When monoclinic GaLiAs2O7 [C2, monoclinic] is calculated with HSE06 hybrid DFT, the calculated bandgap is 5.03 eV.
We ran optB86b-vdW on Pb2O3 [R3c] and found that its mass density is 9.84 g cm⁻³ and its decomposition energy ΔEd (compound minus competing phases) is 34 meV atom⁻¹. Measurements on Pb2O3 (P21/c) find a density of 10.05 g/cm³ (298 K).
We ran DFT (PBE) on LiFeSiO4 [Pc] and found that its largest local moment is 3.60 μ_B, its magnetisation μ0M is 0.00 T and its magnetic energy difference ΔE = E_other − EFM (lowest-energy other order) is -14.2 meV per magnetic atom.
When MgAgZnPb [F-43m] is calculated with SevenNet-l3i5 (machine-learned potential), the elastic tensor component C11 is 46.28 GPa, the elastic tensor component C12 is 52.08 GPa and the elastic tensor component C44 is 1.63 GPa.
We ran r2SCAN meta-GGA on Li2MnCrO4 [C2/c] and found that its max. AM spin splitting is 0.32 eV, its mean altermagnetic spin-splitting energy ⟨ΔE⟩ is 0.063 eV and its energy of the lowest non-altermagnetic order relative to the lowest altermagnetic order is 9.5 meV per magnetic atom.
We ran r2SCAN meta-GGA on tetragonal potassium copper fluoride KCu2F7 [I4/mmm, tetragonal] and found that its calculated smallest direct gap is 0.15 eV.
When Cs2NiP [P-3m1] is calculated with r2SCAN+rVV10, the magnetization M is 0.00 μB per atom.
We ran RPBE on sphalerite zinc telluride and found that its volume is 30.9 Å³/atom. Measurements on it find a volume of 28.22 Å³/atom (diffraction).
We ran r2SCAN meta-GGA on hexagonal Tc3Pd intermetallic [P63/mmc, hexagonal] and found that its bulk modulus B is 275 GPa.
We ran PBEsol, harmonic on Chevrel-phase Mo6SnS8 and found that its lowest zone-centre optic phonon wavenumber calculated with PBEsol (negative when imaginary) is 29 cm-1, its PBEsol wavenumber of the highest mode at q = 0 with no LO-TO correction is 440 cm-1, its min ωph(q) over cell-doubling q (PBEsol, < 0 if imaginary) is 22 cm-1, its PBEsol frequency of the most unstable phonon mode (negative, or 0 if no mode is unstable) is 0 cm-1, its PBEsol highest phonon frequency ω_max is 440 cm-1 and its centroid of the PBEsol phonon density of states is 235 cm-1.
We ran r2SCAN meta-GGA on trigonal ordered AlAs0.5P0.5 [P3m1, trigonal] (SL with (m, n) = (4, 4)) and found that its me* is 0.37 m0.
When BaCd2Sb2 [P-3m1] is calculated with r2SCAN+rVV10, the mass density is 6.26 g cm⁻³, the decomposition energy ΔEd (compound minus competing phases) is -58 meV atom⁻¹ and the cohesive energy per atom is 2.78 eV atom⁻¹.
We ran r2SCAN meta-GGA on cubic lithium sulfide and found that its formation energy per atom is -1.52 eV atom⁻¹. As measured, it has a formation enthalpy of -440 kJ/mol (298 K, thermochemical tables).
When tetragonal FeNbO4 (iron(III) niobate) [I41md, tetragonal] is calculated with r2SCAN+rVV10, the calculated smallest direct gap is 1.73 eV. When FeNbO4 (alloy, Pbcn) is measured, the band gap is 2.08 eV (photoelectrochemical spectral response).
We ran DFT (PBEsol) on trigonal AlB2N2P [P3m1, trigonal] (biaxial ε∥ = -2%, (0001) plane) and found that its VRH shear modulus G is 100.5 GPa, its VRH-averaged elastic modulus E is 261.9 GPa, its elastic tensor component C11 is 372.4 GPa, its elastic tensor component C12 is 126.8 GPa, its elastic tensor component C13 is 119.0 GPa and its elastic tensor component C33 is 547.0 GPa.
We ran r2SCAN+U on orthorhombic chromium molybdenum oxide CrMoO4 [Cmmm, orthorhombic] and found that its volume is 10.6 Å³/atom.
We ran r2SCAN meta-GGA on Ti2Ni3Be [P63/mmc] and found that its mass density is 6.58 g cm⁻³, its cohesive energy per atom is 4.93 eV atom⁻¹ and its DOS(EF) is 0.97 per eV per atom.
We ran r2SCAN meta-GGA on tetragonal NbSiAs [P4/nmm, tetragonal] (+2% equibiaxial strain in (001), other strain components zero) and found that its calculated bandgap is 0.00 eV. Measurements on unstrained NbSiAs (P4/nmm) find a band gap of 0 eV (a metal, no gap).
When 4H-tin disulfide is calculated with optB88-vdW (remark: doubtful: it includes the strain energy of another functional's geometry), the formation energy per atom is -0.55 eV atom⁻¹. In experiments on SnS2 (P-3m1), the formation enthalpy is -36.7 kcal/mol, or -0.53 eV/atom (298 K).
We ran r2SCAN meta-GGA on the (131) face of orthorhombic HfSi2 (hafnium disilicide) [Cmmm, orthorhombic] and found that its WF is 4.36 eV. Measurements on HfSi2 (Cmcm) find a work function of 4.51 eV (298 K).
When hexagonal scandium cadmium germanide ScCdGe [P63mc, hexagonal] is calculated with SCAN (remark: doubtful: it includes the strain energy of another functional's geometry), the formation energy per atom is -0.41 eV atom⁻¹.
We ran r2SCAN+rVV10 on orthorhombic cobalt manganese sulfide CoMnS2 [Pmc21, orthorhombic] and found that its mass density is 3.82 g cm⁻³, its decomposition energy ΔEd (compound minus competing phases) is 24 meV atom⁻¹ and its cohesive energy per atom is 4.43 eV atom⁻¹.
When hexagonal BaAlGa intermetallic [P-6m2, hexagonal] is calculated with DFT (PBE), the lowest optical-branch frequency at the BZ center (negative for an imaginary mode) is 81.53 cm-1.
When tetragonal potassium lutetium telluride KLu2Te6 [P4mm, tetragonal] is calculated with r2SCAN+rVV10, the magnetization M is 0.00 μB per atom.